1. Ti2MoRu (space group P4/mmm): r²SCAN C13 128.6 GPa, C33 335.6 GPa, C44 70.85 GPa, unscreened plasma energy averaged over polarisation directions 6.625 eV, bare in-plane plasma frequency ωp,ab 6.844 eV, intraband plasma frequency ωp (E ∥ c) 6.162 eV
2. Al3PAs2 (space group No. 119): DFT-LDA C13 60.69 GPa, C33 118.3 GPa, C44 56.00 GPa, ν (Hill average) 0.272, empirical-model Hv 6.532 GPa, longitudinal sound speed in the polycrystalline material 6.408 km s⁻¹
3. InBPSb (space group No. 160), +3% biaxial strain in the (0001) plane: GGA-PBEsol C13 28.90 GPa, C33 163.6 GPa, C44 36.95 GPa, strain-induced change in total energy 18.35 meV atom⁻¹, average in-plane normal stress (+ tensile, − compressive) 4.467 GPa, ν (Hill average) 0.220
4. AlGa2P2Sb (space group No. 119): DFT-LDA C13 57.48 GPa, C33 112.6 GPa, C44 52.76 GPa, ν (Hill average) 0.268, empirical-model Hv 6.427 GPa, longitudinal sound speed in the polycrystalline material 5.570 km s⁻¹
5. CdZnSe2 (space group P-4m2): GGA-PBEsol C13 50.15 GPa, C33 77.25 GPa, C44 28.65 GPa, ν (Hill average) 0.341, longitudinal sound speed in the polycrystalline material 3.931 km s⁻¹, isotropic aggregate VS 1.930 km s⁻¹
6. MoZrN2 (space group No. 187): GGA-PBEsol C13 232.5 GPa, C33 432.6 GPa, C44 148.3 GPa, unscreened plasma energy averaged over polarisation directions 3.392 eV, bare in-plane plasma frequency ωp,ab 3.536 eV, intraband plasma frequency ωp (E ∥ c) 3.083 eV
7. Zn2HgTe3 (space group No. 119): GGA-PBEsol C13 39.21 GPa, C33 64.14 GPa, C44 27.28 GPa, ν (Hill average) 0.316, longitudinal sound speed in the polycrystalline material 3.352 km s⁻¹, isotropic aggregate VS 1.740 km s⁻¹
8. D022 NbAl3 (space group I4/mmm): GGA-PBEsol C13 50.39 GPa, C33 284.8 GPa, C44 110.2 GPa, ν (Hill average) 0.176, longitudinal sound speed in the polycrystalline material 7.810 km s⁻¹, isotropic aggregate VS 4.897 km s⁻¹
9. AlGa2N3 (space group No. 156): GGA-PBEsol C13 86.69 GPa, C33 405.9 GPa, C44 93.83 GPa, ν (Hill average) 0.262, empirical-model Hv 16.49 GPa, longitudinal sound speed in the polycrystalline material 8.074 km s⁻¹
10. MoNb2 (space group No. 164): r²SCAN C13 178.5 GPa, C33 218.8 GPa, C44 74.29 GPa, unscreened plasma energy averaged over polarisation directions 8.153 eV, bare in-plane plasma frequency ωp,ab 8.130 eV, intraband plasma frequency ωp (E ∥ c) 8.198 eV
11. CuRuW2 (space group No. 139): GGA-PBEsol C13 224.5 GPa, C33 412.1 GPa, C44 150.3 GPa, unscreened plasma energy averaged over polarisation directions 5.149 eV, bare in-plane plasma frequency ωp,ab 5.717 eV, intraband plasma frequency ωp (E ∥ c) 3.763 eV
12. GaScYN3 (space group No. 156), -2.25% biaxial strain in the (0001) plane: GGA-PBEsol C13 116.9 GPa, C33 431.6 GPa, C44 85.59 GPa, strain-induced change in total energy 17.27 meV atom⁻¹, average in-plane normal stress (+ tensile, − compressive) -10.70 GPa, ν (Hill average) 0.304
13. Al3GaSb2As2 (space group No. 115): GGA-PBEsol C13 46.17 GPa, C33 89.29 GPa, C44 42.90 GPa, ν (Hill average) 0.268, empirical-model Hv 5.117 GPa, longitudinal sound speed in the polycrystalline material 4.942 km s⁻¹
14. α-Ti (space group No. 194): GGA-PBEsol C13 82.61 GPa, C33 200.4 GPa, C44 41.92 GPa, ν (Hill average) 0.332, longitudinal sound speed in the polycrystalline material 6.130 km s⁻¹, isotropic aggregate VS 3.074 km s⁻¹; vs observed: C13 69 GPa (hcp alpha, single crystal, ultrasonic), C33 180.7 GPa (hcp, single crystal, 298 K), C44 46.7 GPa (hcp, single crystal, 298 K), Poisson's ratio 0.35 (298 K), longitudinal speed of sound 6.07 km/s (polycrystal, 295 K), transverse speed of sound 3.125 km/s (polycrystal, 295 K)
15. defect chalcopyrite ZnGa2S4 (space group I-4): GGA-PBEsol C13 37.20 GPa, C33 77.77 GPa, C44 42.60 GPa, ν (Hill average) 0.239, longitudinal sound speed in the polycrystalline material 4.792 km s⁻¹, isotropic aggregate VS 2.806 km s⁻¹
16. Al2CuNi (space group No. 123): GGA-PBEsol C13 131.8 GPa, C33 186.8 GPa, C44 117.8 GPa, unscreened plasma energy averaged over polarisation directions 6.635 eV, bare in-plane plasma frequency ωp,ab 6.872 eV, intraband plasma frequency ωp (E ∥ c) 6.131 eV
17. hexagonal close-packed Sr: GGA-PBEsol C13 4.39 GPa, C33 26.54 GPa, C44 6.25 GPa, ν (Hill average) 0.268, longitudinal sound speed in the polycrystalline material 2.735 km s⁻¹, isotropic aggregate VS 1.539 km s⁻¹; vs observed: Sr (Fm-3m): longitudinal speed of sound 2780 m/s (293 K), transverse speed of sound 1520 m/s, or 1.52 km/s; Sr (fcc, Fm-3m): Poisson's ratio 0.28 (polycrystal, derived from measured elastic moduli)
18. hexagonal close-packed Os, at 6 GPa: GGA-PBEsol C13 254.9 GPa, C33 941.2 GPa, C44 288.1 GPa, ν (Hill average) 0.237, longitudinal sound speed in the polycrystalline material 6.100 km s⁻¹, isotropic aggregate VS 3.582 km s⁻¹; vs observed: Os (P63/mmc) at ambient pressure: C13 217.8 GPa (single crystal, 300 K), C33 819.9 GPa (single crystal, 300 K), C44 270 GPa (single crystal), longitudinal speed of sound 5750 m/s (polycrystal, 293 K); Os (hcp, P63/mmc) at ambient pressure: Poisson's ratio 0.25, transverse speed of sound 3340 m/s
19. Cu2RhIr (space group No. 156): r²SCAN C13 135.8 GPa, C33 361.5 GPa, C44 73.82 GPa, unscreened plasma energy averaged over polarisation directions 5.949 eV, bare in-plane plasma frequency ωp,ab 6.211 eV, intraband plasma frequency ωp (E ∥ c) 5.387 eV
20. alpha-Zr: GGA-PBEsol C13 72.54 GPa, C33 172.8 GPa, C44 22.46 GPa, ν (Hill average) 0.356, longitudinal sound speed in the polycrystalline material 4.572 km s⁻¹, isotropic aggregate VS 2.164 km s⁻¹; vs observed: C13 64.8 GPa (α, single crystal, 73 K), C33 164.8 GPa (hcp, single crystal, 298 K), C44 32 GPa (single crystal, ultrasonic), Poisson's ratio 0.35 (α), longitudinal speed of sound 4650 m/s (hexagonal, 298 K), transverse speed of sound 2250 m/s, or 2.25 km/s (hexagonal, 298 K)
21. AlScN2 (space group No. 156), -3% biaxial strain in the (0001) plane: GGA-PBEsol C13 135.4 GPa, C33 263.2 GPa, C44 46.88 GPa, strain-induced change in total energy 16.16 meV atom⁻¹, average in-plane normal stress (+ tensile, − compressive) -7.476 GPa, ν (Hill average) 0.349
22. AlBaSi (space group No. 187), on the lattice of BaAlGe: PBE+D3(BJ) C13 17.17 GPa, C33 69.20 GPa, C44 35.46 GPa, ν (Hill average) 0.165, longitudinal sound speed in the polycrystalline material 4.959 km s⁻¹, isotropic aggregate VS 3.140 km s⁻¹
23. TaNbC2 (space group P4/mmm): r²SCAN C13 163.5 GPa, C33 660.0 GPa, C44 176.6 GPa, ν (Hill average) 0.240, longitudinal sound speed in the polycrystalline material 7.359 km s⁻¹, isotropic aggregate VS 4.303 km s⁻¹
24. GaSc2N3 (space group No. 139): GGA-PBEsol C13 137.1 GPa, C33 369.3 GPa, C44 155.7 GPa, ν (Hill average) 0.219, longitudinal sound speed in the polycrystalline material 8.800 km s⁻¹, isotropic aggregate VS 5.276 km s⁻¹